Computed values

With r2SCAN+U, we obtain for U2NpO6 (P-3m1) an energy above hull of 11 meV/atom and a density of 10.99 g/cm³.
Calculations on BiSe2 (C2/m) with r2SCAN with spin–orbit coupling (remark: The undoped crystal's own electrons and holes change the coefficient by 10 μV/K or more up to 10¹⁸ per cm³ at 600 K and up to 10¹⁹ at 900 K, and the second set's often at heavier doping and lower temperature too. Those values hang on the gap, and on giving electrons and holes the same relaxation time. r2SCAN usually makes a gap too narrow. HSE06 gives these bands a gap of 0.70 eV) yield a undoped conductivity over relaxation time (third, 300 K) of 2.7e-05 ×10¹⁸ per Ω m s, a undoped conductivity over relaxation time (third, 600 K) of 0.0086 ×10¹⁸ per Ω m s and a undoped conductivity over relaxation time (third, 900 K) of 0.088 ×10¹⁸ per Ω m s.
Calculations on CaAuSi (P-6m2) with DFT (r2SCAN) yield a daylight through a 10 nm film of 41 %, a width of hyperbolic range of 0.28 eV and a mean interband ε2 from 800 to 2500 nm of 12.
With hybrid DFT (HSE06), we obtain for Ho(C2O4)F·4H2O (C2/c) (remark: 4f levels left out) a calculated least direct gap of 5.75 eV.
Calculations on MgCuAg2 (I-4m2) with DFT (r2SCAN) yield a plasma frequency of 8.69 eV, a rms Fermi velocity of 12.9 ×10⁵ m/s, a resistivity times mean free path of 8.53 ×10⁻¹⁶ Ω m², a lowest plasma frequency of 8.49 eV, a highest plasma frequency of 9.07 eV and a resistivity times mean free path along best axis of 7.76 ×10⁻¹⁶ Ω m².
With PET-MAD-S 1.6 (machine-learned potential), we obtain for Cd3Zn2STe4 (Cm) a bulk modulus of 44 GPa.
Calculations on Mn3Pt4Zn (Pmmm) with DFT (r2SCAN) yield a plasma frequency of 3.49 eV, a rms Fermi velocity of 6.45 ×10⁵ m/s, a resistivity times mean free path of 27.5 ×10⁻¹⁶ Ω m², a lowest plasma frequency of 3.06 eV, a highest plasma frequency of 3.90 eV and a resistivity times mean free path along best axis of 21.8 ×10⁻¹⁶ Ω m².
With DFT (PBEsol), we obtain for Ba6Te2S3Se (C2) a volume of 35.6 Å³ per atom.
Calculations on nickel at the silver position (site 1 of 2) in PtAu5Ag4 (P4/mmm) (1/16 substitution) with DFT (PBEsol) yield a density of states within about 0.4 eV of the Fermi level of 0.414 states/eV per atom.
Calculations on Bi2TeSeCl2 (P3m1) with r2SCAN shifted to the HSE06 gap with spin–orbit coupling yield a calculated onset above band gap of 0.05 eV, an onset of direct absorption at 10 per μm of 1.78 eV, a direct absorption at 589 nm of 14 per μm and an efficiency of an ideal solar cell 0.5 μm thick by direct absorption of 22.6 %.
Calculations on CsRbLiDyBr6 (Pmmm) with DFT (PBEsol) (remark: doubtful: the cell and its end members may not have kept one structure) yield an energy of mixing from Rb2LiDyBr6 and Cs2LiDyBr6 in the P4/mmm structure of 0.084 meV/atom.
Calculations on Mg2SiO4 (Fd-3m) (-2.4% biaxial strain parallel to (001)) with rigid-ion Morse (force field) yield a volume of 9.4 Å³ per atom. Experiment gives unstrained Mg2SiO4 (Fd-3m) a volume of 9.36 Å³/atom (diffraction).